Simulation summary

compound & system & functional & result & lab value \\
\hline
BSe & 2D sheet, 2L, θ = 180°, Se atop Se & HSE06+D3 & computed electronic band gap 3.42 eV & - \\
fangite (Tl$_3$AsS$_4$) & - & OFR2 & volume per atom 27.1 Å3/atom & volume = 27.39 Å³/atom (diffraction) \\